First-principles data

## La (Fm3̄m)
r2SCAN+rVV10 results
volume: 37.0 Å³/atom
experiment: La (P63/mmc): volume = 37.42 Å³/atom (diffraction)

## Ba2Pt5Si4 (C2/m)
r2SCAN meta-GGA results
states at the Fermi level: 0.46 per eV per atom

## Ca2Zn4AlGe3 (P-4m2), neutral Al interstitial, 40-atom cell
DFT (PBEsol) results
density of states within about 0.4 eV of the Fermi level: 0.234 states/eV per atom

## Ni2Pd3Cu2Ag (P-4m2)
r2SCAN meta-GGA results
density: 10.42 g/cm³
energy above competing phases: 107 meV/atom
cohesive energy: 4.01 eV/atom
states at Fermi level: 0.73 per eV per atom

## Ti₆Co₅Pd (Immm)
r2SCAN meta-GGA results
field gradient Vzz (Pd): 0.86 ×10²¹ V/m²
field gradient's asymmetry (Pd): 0.21
quadrupole coupling size (Pd): 13.7 MHz
highest NQR line (Pd): 4.09 MHz

## NbMo₃CN₃ (P3m1)
r2SCAN meta-GGA results
lattice constant a: 2.895 Å
lattice constant c: 11.45 Å
density: 8.688 g/cm³
mean distance to the nearest neighbour: 2.164 Å
shortest distance from Nb to its first shell of neighbours: 2.238 Å
longest distance from Nb to its first shell of neighbours: 2.243 Å

## RbNdTe₂ (R3̄m)
r2SCAN+rVV10 results
mean on site force constant (Rb): 31 N/m
mean on site force constant (Nd): 91 N/m
mean on site force constant (Te): 70 N/m

## Cs₂SiH₆ (Fm3̄m), +2% axial strain in the [001] direction
HSE06 hybrid DFT results
volume: 17.4 Å³/atom

## Ti₂CuIn (P4/mmm)
r2SCAN meta-GGA results
resistivity times mean free path along worst axis: 28.1 ×10⁻¹⁶ Ω m²

## Au₂B₂SeS₃ (C2)
r2SCAN meta-GGA results
field gradient's asymmetry (B): 0.77
highest NQR line (B): 0.173 MHz
field gradient Vzz (Se): 19.1 ×10²¹ V/m²
field gradient's asymmetry (Se): 0.77

## LaScSn₆ (P4/mmm)
r2SCAN meta-GGA results
interband ε2 (3 eV): 13
interband ε2 (5 eV): 6.4

## Cs₄SnO₄ (P2₁/c), tin 3d core state, reference: white tin, in space group 141
r2SCAN meta-GGA results
binding energy from the valence band top: 483.98 eV
binding energy shift: -0.92 eV
initial state part of the shift: -2.87 eV
screening part of the shift: 1.96 eV